Calculated properties

At the r²SCAN level, the Ba-Mg-Zn-Al compound BaMgZn2Al2 (space group P-3m1, no. 164) shows a field gradient Vzz (Ba) of -4.07 ×10²¹ V/m², a field gradient's asymmetry (Ba) of 0.00, a quadrupole coupling size (Ba) of 23.2 MHz, a highest NQR line (Ba) of 11.6 MHz, a field gradient Vzz (Mg) of -0.02 ×10²¹ V/m² and a field gradient Vzz (Zn) of 4.07 ×10²¹ V/m².
According to GGA-PBEsol, a neutral Se vacancy in Pt2SSe (space group P-4m2) (32-atom cell, from the pure elements) has a formation energy of 3.58 eV.
At the r²SCAN level, BaMgTeSe (space group Pm) shows a mean distance from Te to its 3 nearest neighbours of 2.989 Å and a mean distance from Se to its 3 nearest neighbours of 2.911 Å.
At the r²SCAN level, the strontium zinc tin oxide Sr2ZnSnO5 (space group Cmc21, no. 36) shows a largest longitudinal e of 1.68 C/m², a largest longitudinal d of 30.7 pC/N, a largest shear d of 29.9 pC/N, a size of hydrostatic d of 24.4 pC/N, a largest longitudinal g of 183 mV m/N and a largest thickness coupling k2 of 25.5 %.
According to r²SCAN+rVV10, the rhombohedral RbLaSe2(0001)/rhombohedral LaCuO2(01-12) interface has a work of separation of 0.20 J/m², a shortest distance across of 2.85 Å and an interface dipole of -0.79 eV.
In the lab, SrAl2Si2O8 (monoclinic feldspar, C2/c) shows a bulk modulus of 84 GPa (single crystal, single-crystal XRD in diamond-anvil cell). At the r²SCAN level, strontium aluminosilicate (space group P-3c1, no. 165) shows a bulk modulus of 96 GPa.
According to GGA-PBEsol, ScIn3GaN5 (space group R3m) (-1.5% biaxial strain in the (0001) plane) has a lowest optical phonon at the zone centre (negative if imaginary) of 47.80 cm⁻¹.
At the r²SCAN+rVV10 level, C13H10CdFNO5 (space group P-1) shows an electron mass (along a) of 4.3 m_e.